DFT results

Within r²SCAN, a free-standing 2D crystal of TaSSe (two layers, parallel, Se over a hollow) is found to have a density of states within about 0.2 eV of the Fermi level of 0.763 states/eV per atom. Within RPBE, CuMgGe (001) in P4/nmm, #129 is found to have an adsorption energy of H by RPBE of 0.14 eV. Within r²SCAN, Cu3CdTi4O12 in Im-3 is found to have a net magnetic moment of 0.00 μB/atom. KNa2B3F12 in C222, #21 was studied in r²SCAN+rVV10 (remark: without LO-TO splitting), where its highest zone-center phonon frequency equals 1114 cm-1. RhCr3Cd2Te8 in C2/c, #15 was studied in r²SCAN, where its density equals 6.39 g/cm³, its energy above competing phases equals 23 meV/atom and its cohesive energy equals 3.06 eV/atom. Cu3AsSe4 in I-42m was studied in r²SCAN, where its density equals 5.64 g/cm³, its energy above competing phases equals -17 meV/atom, its cohesive energy equals 3.28 eV/atom and its states at Fermi level equals 0.24 per eV per atom. Experimentally, it has a density of 5.61 g/cm³. Within isotropic Eliashberg theory in PBEsol, AcAu in Cmcm is found to have a superconducting temperature by isotropic Eliashberg theory of 0.0 K. Within PET-OMat-S (machine-learned potential), half-Heusler NiTiSi (at 10 GPa) is found to have a mean lattice thermal conductivity at 300 K of 42.20 W/(m K) and a mean lattice thermal conductivity at 300 K with a single isotope of each element of 47.92 W/(m K). Hg2TeAt2 in P3 was studied in r²SCAN+rVV10, where its formation energy equals -0.12 eV/atom. Mo3HgSe6 in P-6m2, #187 was studied in r²SCAN+rVV10 (remark: without LO-TO splitting), where its highest zone-center phonon frequency equals 355 cm-1. Au3Y3Sb4 in I-43d, #220 was studied in r²SCAN, where its volume equals 24.3 Å³/atom. In experiments on it, the volume is 23.66 Å³/atom (diffraction). Al2AgAsSe2 in I-4m2, #119 was studied in r²SCAN+rVV10, where its density equals 4.59 g/cm³, its energy above competing phases equals 34 meV/atom and its cohesive energy equals 3.84 eV/atom. Sn2Ag2Mn in Imma, #74 was studied in GGA-PBE, where its volume equals 21.2 Å³/atom. Within PET-MAD-S 1.6 (machine-learned potential), δ′-NbN (-2.4% biaxial strain in the (0001) plane) is found to have a volume of 10.3 Å³/atom. Measurements on unstrained NbN (P63/mmc) find a volume of 10.55 Å³/atom (diffraction). Sc3B2N3 in Cmmm, #65 was studied in r²SCAN, where its density equals 4.04 g/cm³, its energy above competing phases equals 67 meV/atom, its cohesive energy equals 6.51 eV/atom and its states at Fermi level equals 0.13 per eV per atom. Pt6LaB2 in C2/m, #12 was studied in r²SCAN, where its net magnetic moment equals 0.00 μB/atom.